Computed values

[r²SCAN] EuBe2P2 (P-3m1): Eu 5d projected DOS at the Fermi level (states/eV per Eu atom) = 0.11, Eu 4f projected DOS at the Fermi level (states/eV per Eu atom) = 0.78, P 3p projected DOS at the Fermi level (states/eV per P atom) = 0.054
[B3LYP] rock-salt NaBr (Fm-3m): computed Eg = 5.6 eV; vs expt.: band gap = 7.1 eV